LaAl₂Ge₂ (P-3m1, trigonal) by WC => density of electronic states g(E) within roughly 0.2 eV on either side of the Fermi level 0.366 states/eV per atom
CuAu-ordered GaAs₀.₅P₀.₅ by PBEsol => harmonic average of the effective mass of holes over crystal directions 0.142 mₑ, Hill-averaged shear modulus G_H 48.09 GPa, E_Hill 119.4 GPa, highest Γ-point phonon frequency of the simulation cell 343.5 1/cm, formation energy referenced to the F-43m phases of GaAs and GaP 8.334 meV/atom, Hill-averaged Poisson ratio 0.241
Ti₂NbO₂N₃ (Cmcm, orthorhombic) by PBEsol (remark: without LO-TO splitting) => highest Γ-point phonon frequency 732 1/cm
CrBe₂C₂ (P6₃/mmc, hexagonal) by r²SCAN => incompressibility 207 GPa
Ca₃O₂ (P-3m1, trigonal) by r²SCAN+rVV10 => formation energy per atom -2.5 eV atom⁻¹
ScGaAl2N4 (P4mm), +2% uniaxial strain along [001] by PBEsol => a-axis lattice constant 2.985 Å, unit-cell parameter c 8.524 Å, mass density 4.914 g cm⁻³, ⟨d_NN⟩ 2.039 Å, shortest Sc–neighbor distance in the first coordination shell 2.112 Å, maximum first-shell Sc–neighbour separation r_max 2.279 Å
NaIn₃ (Pm-3m, cubic) by phonons alone in r²SCAN, at 300 K => r2SCAN electron mean free path at room temperature 7.8 nm
magnesium metaborate (Pbcn, orthorhombic) by HSE06 => calculated minimum direct band gap 7.34 eV, mass density 2.63 g cm⁻³, decomposition energy (negative if stable) 77 meV/atom
Cu3PSe4 (Pmn21) by r²SCAN => static dielectric constant ε_0 14
Na4HgTlSb (R3m) by PET-OMAD, harmonic (on a structure that the potential relaxed and DFT didn't) => frequency of the softest zone-centre optic mode with a machine-learning interatomic potential (negative when imaginary) 32 1/cm, maximum phonon frequency at Γ from a machine-learned interatomic potential (no NAC) 199 1/cm, phonon ω_min over cell-doubling q (ML potential, < 0 if imaginary) 17 1/cm, MLIP minimum phonon frequency ω_min (negative if imaginary, otherwise 0) 0 1/cm, maximum phonon frequency (machine-learning potential) 204 1/cm, average phonon frequency from a machine-learning interatomic potential 97 1/cm
CsTlO2 (P41212) by r²SCAN+rVV10 => formation energy per atom -1.1 eV atom⁻¹
Ti₃P (Pnma, orthorhombic) by r²SCAN => volume 15 Å³ per atom
Rb2O (P-62m) by an optimally tuned hybrid (PBE-based) => tuned fraction of short-range exact exchange 22.6 %, Wannier function spread (tuning orbital) 1.56 Å²
ordered Mg₀.₅Zn₀.₅O (Pmn2₁, orthorhombic), ε_[001] = -1.6%, uniaxial by rigid-ion Morse (force field) => minimum optical phonon frequency ω_min at the Γ point (imaginary modes negative) 69.60 1/cm
AgInI4 (C2) by PBE => mass density 3.09 g cm⁻³, decomposition energy (negative if stable) 7 meV/atom, E_coh 2.13 eV atom⁻¹
BeTe (F-43m), +1% uniaxial strain along [111] by PBEsol => harmonic average of the effective mass of holes over crystal directions 0.278 mₑ, Hill-averaged shear modulus G_H 40.98 GPa, E_Hill 99.97 GPa, strain energy E_s 0.717 meV/atom, σ_uniaxial (tensile > 0) 1.184 GPa
BaHgSe2 (Pbcm) by r²SCAN+rVV10 => volume 30 Å³ per atom [measured: BaHgSe2 (Pmc21): volume = 30.76 Å³/atom (153 K, diffraction)]
ordered Hf₀.₇₅Zr₀.₂₅N (P-6m2, hexagonal) by PBEsol => incompressibility 276 GPa
TaSbCl (P3m1, trigonal), at a pressure of 4 GPa by PBE+D3(BJ) => calculated energy gap 0.0 eV
Li₆AlCrO₄F₄ (P2/m, monoclinic) by r²SCAN+U => net magnetic moment μ 0.0 μB/atom
Ba4O(IO6)(OH) (Amm2) by r²SCAN+rVV10 => volume 16 Å³ per atom
Ba₂ZrMoO₆ (Fm-3m, cubic), ε_[111] = -1.2%, uniaxial by SevenNet-l3i5 (machine-learned potential) => volume 15 Å³ per atom
aluminum oxychloride (Pmmn, orthorhombic) by r²SCAN+D4 => net magnetic moment μ 0.0 μB/atom
molybdenum diphosphide (C2/m, monoclinic) by r²SCAN => formation energy per atom -0.5 eV atom⁻¹
Li₅Ti₃O₈ (F222, orthorhombic) by r²SCAN => net magnetic moment μ 0.0 μB/atom
cadmium germanium nitride (P3m1, trigonal), +3% (10-10) biaxial strain by LDA (remark: doubtful: the gap is so narrow that the bands may be crossed or inverted) => calculated energy gap 0.0 eV
Eu2HIF2 (P-3m1) by r²SCAN+rVV10 => net magnetic moment μ 2.3 μB/atom
1T-lithium titanium disulfide (P-3m1, trigonal), +1.6% (11-20) biaxial strain by r²SCAN => volume 16 Å³ per atom [measured: unstrained LiTiS2 (P-3m1): volume = 16.03 Å³/atom (diffraction)]
rubidium hexafluorogermanate (P-3m1, trigonal) by r²SCAN+rVV10 => net magnetic moment μ 0.0 μB/atom
Ba2SeCl2 (I4/mmm) by r²SCAN+rVV10 => volume 29 Å³ per atom
CdAlCl4 (C2/m) by r²SCAN+rVV10 => mass density 2.71 g cm⁻³, decomposition energy (negative if stable) 41 meV/atom, E_coh 3.27 eV atom⁻¹
half-Heusler HfNiSi by PBEsol => minimum optical phonon frequency ω_min at the Γ point (imaginary modes negative) 245.4 1/cm, Δn (n_e − n_o) 0.000